Computed values

## wolframite-type NiMoO4 (P2/c), +2.4% uniaxial strain along [100], other dimensions held
HSE06 results
remark: not the ground state; without LO-TO splitting
highest Γ-point phonon frequency: 882 1/cm
experiment: unstrained NiMoO4 (P2/c): highest zone-centre phonon 852 cm⁻¹ (polycrystal, 295 K, Raman spectroscopy)

## trigonal magnesium germanium diarsenide (MgGeAs2) (P3m1, #156)
r2SCAN+rVV10 results
cell volume per atom: 23.4 A^3/atom

## monoclinic PdAgRbSe2 (P21/m, #11)
r2SCAN+rVV10 results
mass density: 6.14 g/cm3
energy relative to the most stable decomposition products: 84 meV per atom
atomisation energy per atom: 3.38 eV per atom

## hexagonal Ir3ErB2 (P6/mmm, #191)
r²SCAN results
electron–phonon coupling constant λ: 1.08
proportion of the total e-ph coupling strength λ carried by the three lowest-lying branches: 62 %
superconducting transition temperature neglecting 4f magnetic moments: 6.7 K
superconducting transition temperature from an anisotropic calculation without 4f moments: 8.0 K
McMillan Tc neglecting 4f magnetic moments: 7.3 K
superconducting Tc^AD with 4f magnetism ignored: 7.8 K

## Y4RuCo (I422)
r2SCAN+rVV10 results
formation enthalpy: -0.13 eV per atom

## orthorhombic Be2Zn2K2Si3O11 (Imma, #74)
r²SCAN results
absolute value of the nuclear quadrupole coupling constant of beryllium: 0.331 MHz
highest pure quadrupole resonance frequency of beryllium: 0.182 MHz

## orthorhombic Al3As2Sb (Immm, #71)
HSE06 results
formation enthalpy: -0.17 eV per atom

## monoclinic TiAl2BaO6 (C2/c, #15)
r2SCAN shifted to the HSE06 gap results
principal refractive index at 589 nm (axis close to the bc-plane normal): 1.75
refractive index nb at 589 nm: 1.82
refractive index (589 nm, 7° from c): 1.84

## Y3Sc (P-6m2)
r²SCAN results
unscreened Drude plasma energy: 2.64 eV
smallest eigenvalue of the unscreened plasma frequency tensor: 2.58 eV
lowest plasmon energy ħω_pl: 12.00 eV
solar absorptivity of the opaque material: 45 %
visible light transmittance of a 10 nm film: 26 %
spectral extent of optical hyperbolicity: 0.00 eV

## trigonal Pt3P2S8 (P-3m1, #164)
HSE06 results
calculated band gap Eg: 2.87 eV

## trigonal SnCeLiCl6 (P-31c, #163)
HSE06 results
calculated minimum vertical gap between the valence and conduction bands: 4.38 eV

## monoclinic VYSbO6 (Cc, #9)
r2SCAN+U results
formation enthalpy: -2.62 eV per atom